Computed values

Within r2SCAN, Ca2PdCu3As4 (P-4m2, no. 115) is found to have a R at λ = 450 nm of 38 %, a R at λ = 550 nm of 32 %, a R at λ = 633 nm of 47 % and a R at λ = 650 nm of 49 %.

NaTl2TiF6 (I4/mmm) was studied in r2SCAN+U, where its ΔEf equals -2.91 eV/atom.

Within r2SCAN, MnPt4Cu (P2_1/m, no. 11) is found to have an average net Bader charge per Mn atom of 1.07 e, an average net Bader charge per Pt atom of -0.35 e and an average net Bader charge per Cu atom of 0.34 e.

ordered GeS0.25Se0.75 (P4/mmm, no. 123) was studied in PET-OMAD-S (machine-learned potential), where its ΔEf equals -0.24 eV/atom.

Sc2Co5NiB2 (P4/mbm) was studied in r2SCAN, where its mean atoms-in-molecules (AIM) basin volume for Sc equals 9.3 Å3, its mean atoms-in-molecules (AIM) basin volume for Co equals 12.2 Å3, its mean atoms-in-molecules (AIM) basin volume for Ni equals 12.6 Å3 and its mean atoms-in-molecules (AIM) basin volume for B equals 8.4 Å3.

Cs3InCr2Cl9 (P-3m1, no. 164) was studied in r2SCAN+U+rVV10, where its ΔEf equals -1.75 eV/atom.

Within r2SCAN, Cu2InGaSeS3 (P1, no. 1) is found to have a magnetic moment of 0.00 μB/atom.

MnAl2Ga (P6_3/mmc, no. 194) was studied in PBEsol, where its average volume per atom equals 14.5 Å^3/atom.

Within r2SCAN, devitrite (Na2Ca3Si6O16) is found to have an energy above the ground-state hull of 1 meV per atom, a cohesive energy per atom of 6.10 eV/atom and a ρ of 2.74 g/cm³.

Within HSE06, NaBa3TaO6 (R-3c, no. 167) is found to have a calculated energy band gap of 4.93 eV.

PbYCuS3 (Pnma, no. 62) was studied in r2SCAN, where its C11 equals 112 GPa, its C12 equals 26.9 GPa, its C13 equals 38.1 GPa, its C22 equals 129 GPa, its C23 equals 42.7 GPa and its C33 equals 82.8 GPa.

La2Ni4CuP3 (P-4m2, no. 115) was studied in r2SCAN, where its real part of the relative permittivity at 633 nm equals 2.7 and its imaginary relative permittivity (2nk) at 633 nm equals 15.

Sn6Se5Te (P-3m1, no. 164) was studied in PET-OMAD-S (machine-learned potential), where its ΔEf equals -0.42 eV/atom.

Within PBEsol, IrPdO4 (Cmmm) (+2.25% biaxial strain in the (001) plane) (remark: doubtful) is found to have a softest optical mode frequency at q = 0 (negative if unstable) of -123.4 1/cm.

Within HSE06, C16H23NO8 (P1) is found to have a calculated minimum direct band gap of 3.94 eV and a calculated band gap with SOC of 3.93 eV.

The In(i) defect in indium pyrosilicate (C2/m, no. 12) was studied in r2SCAN with HSE06 band edges (remark: further charges may be stable), where its PL FWHM (300 K, hole capture, initial charge +1) equals 0.67 eV.

Within r2SCAN+rVV10, Pt(111)/wurtzite-structured BeO(10−10) (remark: this method failed a lab check: a work of adhesion's change between two substrates) is found to have a W_sep of 0.87 J m-2, an adhesion energy Wad (capped at twice the metal's surface energy) of 0.87 J m-2 and a Young contact angle θY of 126 °.

GdCoPbSi2 (Aem2) was studied in PBEsol+DMFT, where its largest screened d-shell local moment in the paramagnetic phase equals 0.090 Bohr magnetons, its highest instantaneous on-site magnetic moment of the d electrons equals 1.331 Bohr magnetons and its quasiparticle mass renormalization equals 1.118.

ZnNiPt2O6 (Cmmm, no. 65) was studied in r2SCAN, where its ΔEf equals -0.97 eV/atom.

Within r2SCAN, SrAl4S7 (Pmn2_1, no. 31) is found to have a C11 of 47.9 GPa, a C12 of 13.9 GPa, a C13 of 6.4 GPa, a C22 of 62.1 GPa, a C23 of 1.3 GPa and a C33 of 38.5 GPa.

Zr2Co3Ge4 (Cmce, no. 64) was studied in r2SCAN, where its average volume per atom equals 14.5 Å^3/atom.

C7H8N2O2 (Cc, no. 9) was studied in r2SCAN+rVV10, where its average volume per atom equals 8.7 Å^3/atom. Experiment gives C7H8N2O2 (Cc) a volume of 9.56 Å³/atom (150 K, diffraction).

A (010)-oriented surface of InAl2AsSb2 (Imm2, no. 44) (6.5 Å thick film) was studied in HISS, where its calculated energy band gap equals 0.91 eV.

Ba8Au2Ge (Cm) was studied in r2SCAN, where its ρ equals 4.90 g/cm³.